At the LAK level, diamond-cubic Ge (Fd3̄m, no. 227) (biaxial ε_∥ = -0.75%, (001) plane) shows an average volume per atom of 24 Å³/atom. Experimentally, unstrained Ge (Fd-3m) has a volume of 22.63 Å³/atom (298 K, diffraction).

At the LDA level, B2 YZn (Pm-3m) shows an average volume per atom of 21 Å³/atom. In experiments on it, the volume is 22.90 Å³/atom (diffraction).